Calculations on HfP2 (space group Pnma) with DFT-r2SCAN yield a formation energy of -1.01 eV per atom. With DFT-HSE06, we obtain for monoclinic Cu₂SiS₃ a formation energy of -0.58 eV per atom. Calculations on Bi₃Te₂ (space group R3̄m, No. 166) with r²SCAN+rVV10 yield a formation energy of -0.12 eV per atom. With r²SCAN+rVV10, we obtain for ordered K₁.₅Na₀.₅TlCl₃ (space group C2/m, No. 12) a formation energy of -1.88 eV per atom. With DFT-HSE06, we obtain for Sc3TlIn2Te6 (space group C2/m) a formation energy of -1.04 eV per atom. With LAK, we obtain for MnSiO₃ clinopyroxene a formation energy of -2.66 eV per atom. Experimentally, MnSiO3 (rhodonite, P-1) has a formation enthalpy of -315.6 kcal/mol (298 K). With DFT-r2SCAN, we obtain for CaP₂O₆ (space group C2/c, No. 15) a formation energy of -2.71 eV per atom. As measured, CaP2O6 (amorphous) has a formation enthalpy of -587 kcal/mol (298 K). Calculations on C₂₄H₂₁F₂NO₃ (space group P1, No. 1) with r²SCAN+rVV10 yield a formation energy of -0.23 eV per atom. With r²SCAN+rVV10, we obtain for BeVS₃ (space group C222₁, No. 20) a formation energy of -0.78 eV per atom. Calculations on Yb₃Ag₂HgGe₃ (space group Ima2, No. 46) with MS-PBEl (remark: doubtful: it includes the strain energy of another functional's geometry) yield a formation energy of -0.59 eV per atom. Calculations on C₅H₁₀Cl₃MoO₂ (space group P1̄, No. 2) with r²SCAN+rVV10 yield a formation energy of -0.57 eV per atom. With DFT-r2SCAN, we obtain for Ba₃CuSn₃ (space group C2/m, No. 12) a formation energy of -0.63 eV per atom. With DFT-r2SCAN, we obtain for NaLa₄Pd₁₅ (space group R3̄m, No. 166) a formation energy of -0.67 eV per atom. Calculations on Li₂SrCr₂Se₅ (space group P1̄, No. 2) with DFT-r2SCAN yield a formation energy of -1.34 eV per atom. With MS2, we obtain for NiPS₃ (space group C2/m, No. 12) a formation energy of -0.41 eV per atom. With PET-OMat-S (machine-learned potential), we obtain for SrRu₂Ge₂ (space group I4/mmm, No. 139) a formation energy of -0.47 eV per atom. With DFT-r2SCAN, we obtain for Ce₄Pa₃UN₈ (space group R3̄m, No. 166) a formation energy of -1.75 eV per atom. With DFT-r2SCAN, we obtain for Mo₁₂PtSi₃ (space group Pmmm, No. 47) a formation energy of -0.28 eV per atom. Calculations on CuPdN₂ (space group I4̄2d, No. 122) with DFT-PBEsol yield a formation energy of 0.89 eV per atom. Calculations on Sc₃RhB₂ (space group Pbcm, No. 57) with DFT-PBEsol yield a formation energy of -0.74 eV per atom. Calculations on Ti₂Ag (space group Cmcm, No. 63) with DFT-r2SCAN yield a formation energy of 0.02 eV per atom. When Ti2Ag (I4/mmm) is measured, the formation enthalpy is -6.901 kJ/mol (powder, direct synthesis calorimetry). Calculations on KSeO₂F (space group P2₁/m, No. 11) with DFT-r2SCAN yield a formation energy of -1.68 eV per atom. Calculations on Pb2TiGeO6 (space group Fm-3m) with DFT-r2SCAN yield a formation energy of -2.02 eV per atom. With DFT-r2SCAN, we obtain for AcZn₂PAs₂N₂ (space group Fmm2, No. 42) a formation energy of -0.48 eV per atom.